Computed values

AlCTi2 MAX phase (space group P6_3/mmc) | r²SCAN | volume 13.8 Å³/atom
chalcopyrite lithium indium sulfide | PET-OMat-S (machine-learned potential) | volume 23.3 Å³/atom [experiment: LiInS2 (Pna21): volume = 22.43 Å³/atom (diffraction)]
orthorhombic La2LiMg4Pt (space group Amm2) | r²SCAN | volume 24.6 Å³/atom
orthorhombic Fe3Mn13 (space group Amm2) | GGA-PBEsol (remark: doubtful) | volume 10.5 Å³/atom
hexagonal AuLa (space group P6_3/mmc) | HSE12s+SOC | volume 30.6 Å³/atom
rhombohedral Co15Mn2Y2 (space group R-3m) | r²SCAN | volume 12.8 Å³/atom
trigonal AgIn2Sc3 (space group P-3m1) | PET-OMat-S (machine-learned potential) | volume 22.0 Å³/atom
NaCl-type cadmium(II) telluride | MACE-MPA-0 (machine-learned potential) | volume 29.0 Å³/atom [experiment: CdTe (F-43m): volume = 34.01 Å³/atom (diffraction)]